Calculated properties

formula; space group; system; theory; remark; result; measured
monoclinic C₂H₁₀MgN₈O₄; P2₁/c, #14; -; r2SCAN+rVV10; -; "elastic constant (C11) 44.8 GPa; elastic constant (C12) 41.9 GPa; elastic constant (C13) 16.9 GPa; elastic constant (C22) 91.1 GPa; elastic constant (C23) 26.7 GPa; elastic constant (C33) 36.5 GPa"; -
orthorhombic Ca-Y-In compound CaY₃In₂; Pmma, #51; -; r2SCAN; -; "elastic constant (C11) 94.7 GPa; elastic constant (C12) 20.3 GPa; elastic constant (C13) 20.5 GPa; elastic constant (C22) 100 GPa; elastic constant (C23) 44.3 GPa; elastic constant (C33) 97.7 GPa"; -
orthorhombic sodium manganese zirconium fluoride (Na₅MnZr₂F₁₅); Cmcm, #63; -; r2SCAN+U shifted to the HSE06 gap; -; "refractive index at 589 nm (along a) 1.46; refractive index at 589 nm (along b) 1.47; refractive index at 589 nm (along c) 1.47"; -
triclinic C₁₄H₄Br₁₀; P-1, #2; -; r2SCAN+rVV10; -; "mean Bader charge (C) 0.00 e; mean Bader charge (H) 0.05 e; mean Bader charge (Br) -0.02 e"; -
monoclinic Pt-Ni-Al compound PtNiAl₃; P2₁/m, #11; -; PET-OMat-S (machine-learned potential); -; volume 15 Å³ per atom; -
tetragonal LaCuSiN; P4/nmm, #129; -; r2SCAN; metallic, and in good metals electrons carry most of the heat; "bulk over shear modulus 1.75; longitudinal sound speed 5.98 km/s; transverse sound speed 3.40 km/s; mean sound speed 3.78 km/s; Debye temperature 449 K; minimum lattice thermal conductivity 1.1 W/(m K)"; -
orthorhombic molybdenum bromide (MoBr₃); Pmmn, #59; -; r2SCAN; -; cohesive energy 3.20 eV per atom; -
cubic calcium cobalt hydride (CaCoH₃); Pm-3m, #221; -; r2SCAN; -; "field gradient Vzz (Ca) 0.00 ×10²¹ V/m²; field gradient Vzz (Co) 0.00 ×10²¹ V/m²; field gradient Vzz (H) 0.70 ×10²¹ V/m²; field gradient's asymmetry (H) 0.00; quadrupole coupling size (H) 0.048 MHz; highest NQR line (H) 0.036 MHz"; -
tetragonal cesium mercury platinum chloride (Cs₂HgPtCl₆); I4/mmm, #139; -; r2SCAN+rVV10; -; "electron mass (in the ab plane) 1.1 m_e; electron mass (along c) 0.21 m_e"; -
tetragonal Ba-Zn-In-Ga compound Ba₂Zn₃InGa₄; P-4m2, #115; -; r2SCAN; -; "mean Bader basin volume (Ba) 26.4 Å³; mean Bader basin volume (Zn) 19.9 Å³; mean Bader basin volume (In) 25.0 Å³; mean Bader basin volume (Ga) 22.7 Å³"; -
trigonal SrMnSeO₆; P312, #149; 300 K; r2SCAN+U; -; "cubic forces at classical thermal displacements percent of harmonic 12; four phonon percent of heat carrying phonons scattering 4; tunnelling percent of conductivity 2"; -
tetragonal yttrium silver selenide (YAgSe₂); P-42₁m, #113; n-type carriers; r2SCAN+SOC; -; "Seebeck coefficient at 900 K (doping 1e+18 per cm³) -573 μV/K; Seebeck coefficient at 900 K (doping 1e+19 per cm³) -379 μV/K; Seebeck coefficient at 900 K (doping 1e+20 per cm³) -214 μV/K; Seebeck coefficient at 900 K (doping 1e+21 per cm³) -132 μV/K"; -
tetragonal Co-Ni-Al compound CoNiAl₂; P4/mmm, #123; -; r2SCAN; -; "unscreened plasma energy of free electrons 6.25 eV; least unscreened plasma energy over polarisations 6.08 eV; lowest plasmon 18.50 eV; sunlight absorbed by an opaque piece 44 %; daylight through a 10 nm film 39 %; width of hyperbolic range 0.00 eV"; -
tetragonal bismuth oxide (BiO₂); I4₁/amd, #141; -; r2SCAN; -; volume 18 Å³ per atom; BiO2 (P21/m): volume = 23.80 Å³/atom (298 K, diffraction)
cubic strontium iridium tantalum oxide (Sr₂IrTaO₆); Fm-3m, #225; -; r2SCAN; -; "mean Bader charge (Sr) 1.65 e; mean Bader charge (Ir) 1.55 e; mean Bader charge (Ta) 2.92 e; mean Bader charge (O) -1.30 e"; -
rhombohedral Mg-Nb-Pt-Zn compound MgNb₂Pt₄Zn; R-3m, #166; -; PET-OMat-S (machine-learned potential); -; lowest optical phonon at the zone centre (negative if imaginary) -31.12 cm⁻¹; -